DFT results

Experiment gives CuTe (Pmmn) a formation enthalpy of -23.6 kJ/mol (powder, 298 K, emf). With HSE06, we obtain for vulcanite CuTe (space group Pmmn) a formation energy per atom of -0.14 eV per atom. With r2SCAN+rVV10, we obtain for Ca2AlAsO6 (space group Fm-3m) a formation energy per atom of -2.77 eV per atom.